DFT results

Ga2ZnSe3S (P1) by DFT-r2SCAN => mean on site force constant (Zn) 98 N/m, mean on site force constant (Ga) 164 N/m, mean on site force constant (Se) 138 N/m, mean on site force constant (S) 143 N/m
MnBaCl6 (C2/c) by r2SCAN+U+rVV10 => magnetic moment 0.38 μB/atom
SnMo4GeC2 (P-6m2) by DFT-r2SCAN => wavelength (dip in reflectance) 410 nm, reflectance (dip in reflectance) 42 %
BaCu3O4 (Cmmm) by Boltzmann equation in r2SCAN+U (remark: without scattering by spins) => ratio of the best direction's lattice thermal conductivity to the worst's at 300 K by the Boltzmann equation in r2SCAN+U 2.50, lattice thermal conductivity in its worst direction at 300 K by the Boltzmann equation in r2SCAN+U 2.82 W/(m K), mean lattice thermal conductivity at 300 K by the Boltzmann equation in r2SCAN+U 5.53 W/(m K), mean lattice thermal conductivity in r2SCAN+U at 300 K in grains of 50 nm 3.9 W/(m K)
CsRbTcO4 (P21/m) by DFT-HSE06 => computed least direct gap 1.85 eV
Fe2VY (P4/mmm) by DFT-r2SCAN => site moments (Y) -0.32 μB, site moments (V) -1.54 μB, site moments (Fe) 2.62 μB
3R-MoTe2 (R3m) by DFT-HSE06 => computed smallest direct gap 1.488 eV [measured: MoTe2 (P63/mmc): smallest direct gap = 1.06 eV (spectroscopic ellipsometry)]
La5Sb3Br (P63/mcm) by r2SCAN+rVV10 => reflectance (450 nm) 37 %, reflectance (550 nm) 30 %, reflectance (633 nm) 26 %, reflectance (650 nm) 27 %
Ti4CBi2 (I4/mmm) by DFT-r2SCAN => bulk modulus 84 GPa
Ni2In-type SrF2 (P63/mmc) by DFT-r2SCAN => mean Bader charge (Sr) 1.71 e, mean Bader charge (F) -0.86 e
AlHf2C (R3m) by SevenNet-0 (machine-learned potential) (remark: without LO-TO splitting) => highest zone-center phonon 536 cm-1
ScSbO4 (P21/c) by DFT-r2SCAN => bulk over shear modulus 1.89, longitudinal sound speed 7.85 km/s, transverse sound speed 4.37 km/s, mean sound speed 4.87 km/s, Debye temperature 636 K, minimum lattice thermal conductivity 1.8 W/(m K)
Gd2CaO4 (Fd-3m) by DFT-r2SCAN => magnetic moment 0.00 μB/atom
ThBaNa2F8 (C2) by DFT-r2SCAN => electrons per atom (filled shells, Ba 5p) 5.9, band centre from the valence band top (filled shells, Ba 5p) -7.97 eV, electrons per atom (filled shells, Th 6d) 1.1, band centre from the valence band top (filled shells, Th 6d) -1.93 eV, electrons per atom (filled shells, Th 5f) 0.5, band centre from the valence band top (filled shells, Th 5f) -1.08 eV
RhTiHf (I4mm) by DFT-r2SCAN => permittivity at 633 nm (ε1) 4.5, permittivity at 633 nm (ε2) 30
Tl2Li4ICl5 (I-42m) by HISS => volume 25.1 Å³/atom
PtRbGe2 (Cmcm) by DFT-r2SCAN => nearest neighbours (Pt–Ge) 2.55 Å, nearest neighbours (Rb–Ge) 3.53 Å
Sn2Ag2La (I4/mmm) by DFT (LDA) => formation energy -0.48 eV/atom
Sn3TiS4Te4 (C2), +1.5% (100) biaxial strain by DFT-r2SCAN => volume 28.4 Å³/atom
Y2CoVN4 (C2/m) by DFT-r2SCAN => magnetic moment 0.12 μB/atom
Pb2ZnMgBr8 (C2/m), uniaxial [010] strain of -4.5% by r2SCAN+D3(BJ) => energy relative to the unstrained cell 8.145 meV/atom, uniaxial stress, positive in tension -1.984 GPa
Fe2SrO6 (P63/mcm) by N12 (remark: not the ground state; doubtful: the gap is so narrow that the bands may be crossed or inverted) => computed band gap 0.13 eV
brucite MgO2H2, Vac(Mg)^0, Mg-rich regime by r2SCAN+rVV10 => formation energy 9.44 eV
ZrNb2Si6 (C222) by WC => volume 15.0 Å³/atom
MoO5Te (P21/c) by r2SCAN+rVV10 => computed layer band gap 2.99 eV, computed layer least direct gap 3.03 eV, computed layer band gap with spin-orbit coupling 2.98 eV
BiSb3Se4Te2 (Pm) by r2SCAN+D3(BJ) => lowest optical phonon at the zone centre (negative if imaginary) 38.58 cm⁻¹
Ga2Pt2Sr (I4/mmm) by DFT-r2SCAN => absorption of a small sphere in water (400 to 700 nm) 25 μm²/μm³, absorption of a small sphere in water (700 to 1350 nm) 4.7 μm²/μm³
Co2Fe7 (P-31m) by DFT-r2SCAN => formation energy 0.67 eV/atom
PdGeTeO6 (P312) by DFT-r2SCAN => volume 11.4 Å³/atom
Tb4N2Se3 (C2/m), (001) face, terminated by half a layer of Se over Tb, from the bulk band edges by DFT-r2SCAN (remark: 4f levels left out) => surface electron affinity 3.80 eV
BeZn4S5 (I-4m2) by DFT-r2SCAN (remark: signs depend on the cell's orientation) => ions' part of the Pockels coefficient (r51) 0.29 pm/V, ions' part of the Pockels coefficient (r13) 0.16 pm/V
TiAg2F8 (P-3m1) by r2SCAN shifted to the HSE06 gap => refractive index at long wavelengths 2.22, electronic permittivity 4.94, refractive index at 589 nm 2.75, birefringence at long wavelengths 1.302, birefringence at 589 nm 2.267, Abbe number 1.6